## Ca3Cu2Ge4 (C2/m)
DFT-r2SCAN results
Fermi-level density of states: 0.36 per eV per atom

## orthorhombic strontium hydride
DFT-r2SCAN results
volume: 14.8 Å^3/atom
expt.: volume 14.93 Å³/atom (293 K, diffraction)

## ZrTaSe4 (C2/m)
r²SCAN+rVV10 results
bare plasma frequency ω_pl: 3.43 eV
RMS Fermi velocity: 5.51 ×10⁵ m/s
resistivity–mean free path product (ρλ): 23.6 ×10⁻¹⁶ Ω m²
ħω_p,min: 1.16 eV
plasma frequency along the direction where it is highest: 4.38 eV
ρλ product along the best axis: 15.2 ×10⁻¹⁶ Ω m²

## monoclinic KMgAgS2 (No. 13), neutral S on the Ag site, cell size N_atoms = 40
M08-HX results
remark: doubtful
computed largest gap near E_F: 3.326 eV